| Compound | Symmetry | System | Theory | Result | measured |
|---|---|---|---|---|---|
| Ge/Si0.8125Ge0.1875 on Si0.25Ge0.75(001) | - | - | HSE06+SOC | electron barrier from the first layer into the second -0.581 eV; hole barrier from the first layer into the second 0.562 eV; theoretical first layer's gap 0.704 eV; theoretical second layer's gap 0.684 eV | - |
| Ba2RhCu3Sb4 | P-4m2 | - | DFT (r2SCAN) | mean Bader basin volume (Ba) 25.8 Å³; mean Bader basin volume (Rh) 22.1 Å³; mean Bader basin volume (Cu) 16.6 Å³; mean Bader basin volume (Sb) 28.2 Å³ | - |
| ordered Hf$_{0.5}$Zr$_{0.5}$O$_{2}$ | Pc | defect pair of a substitutional fluorine impurity at the oxygen site and a substitutional gallium impurity at the hafnium site, ordered mixed crystal | DFT (r2SCAN) | lowest energy found relative to the nearest pair (charge 0, 3.55 Å apart) 0.23 eV; lowest energy found relative to the nearest pair (charge 0, 3.74 Å apart) 0.32 eV; lowest energy found relative to the nearest pair (charge 0, 4.45 Å apart) 0.28 eV; lowest energy found relative to the nearest pair (charge 0, 4.74 Å apart) 0.34 eV; lowest energy found relative to the nearest pair (charge 0, 4.77 Å apart) 0.33 eV; lowest energy found relative to the nearest pair (charge 0, 4.81 Å apart) 0.33 eV | - |
| cubic AlP (100)/cubic MgS (100) interface | - | - | r2SCAN+rVV10 with HSE06 band edges | valence offset (film less substrate) 1.22 eV; conduction offset (film less substrate) -0.348 eV | - |
| rhombohedral Sn$_{4}$Zr$_{6}$Y | R$\bar{3}$m | - | DFT (r2SCAN) | field gradient Vzz (Y) -6.33 ×10²¹ V/m²; field gradient's asymmetry (Y) 0.00; field gradient Vzz (Zr) -3.20 ×10²¹ V/m²; field gradient's asymmetry (Zr) 0.32; quadrupole coupling size (Zr) 13.6 MHz; highest NQR line (Zr) 4.00 MHz | - |
| C10H8N2S | P-1 | - | r2SCAN+rVV10 | elastic constant (C44) 6.8 GPa; elastic constant (C55) 10.6 GPa; elastic constant (C66) 7.1 GPa; elastic constant (C14) 2.0 GPa; elastic constant (C15) 3.1 GPa; elastic constant (C16) 1.9 GPa | - |
| Ca2Pd6Ge | P-3m1 | - | DFT (r2SCAN) | quadrupole coupling size (Pd) 136 MHz; highest NQR line (Pd) 40.0 MHz; field gradient Vzz (Ge) -8.15 ×10²¹ V/m²; field gradient's asymmetry (Ge) 0.00; quadrupole coupling size (Ge) 38.6 MHz; highest NQR line (Ge) 6.44 MHz | - |
| monoclinic MnSi$_{3}$P$_{3}$ | P2$_{1}$ | - | DFT (r2SCAN) | energy of formation -0.2 eV/atom | - |
| orthorhombic TaHfN$_{3}$ | Pnma | - | r2SCAN shifted to the HSE06 gap | refractive index at long wavelengths 3.57; electronic permittivity 12.8; refractive index at 589 nm 3.78; birefringence at long wavelengths 0.208; birefringence at 589 nm 0.846; onset of direct absorption at 1 per μm 0.86 eV | - |
| monoclinic Cu$_{2}$CsF$_{7}$ | C2/c | - | DFT (r2SCAN) | quadrupole coupling size (Cu) 137 MHz; highest NQR line (Cu) 68.6 MHz | - |
| C30H22Cl2N2O4Pt | P-1 | - | r2SCAN+rVV10 | mean electron mass 5.40 m_e | - |
| Hg2Co2O2(SO4)2·H2O | Pbcm | - | r2SCAN+U | volume 12 Å³/atom | volume = 11.78 Å³/atom (diffraction) |
| tetragonal AlCuBr$_{4}$ | I$\bar{4}$ | - | hybrid DFT (HSE06) | theoretical band gap 4.2 eV | AlCuBr4 (P-42c): optical gap = 4.39 eV (powder, diffuse reflectance onset) |
| tetragonal CoMg$_{2}$H$_{5}$ | - | - | HSE06+SOC | undoped carriers of each sign (900 K) 5e+16 per cm³ | - |
| tetragonal NbRbO$_{3}$ | P4mm | - | DFT (r2SCAN) | energy above hull 19 meV/atom; cohesive energy 5.85 eV/atom; density 4.64 g/cm³ | - |
| TmRh2Si2 | I4/mmm | - | DFT (r2SCAN) | energy of formation -1.2 eV/atom | - |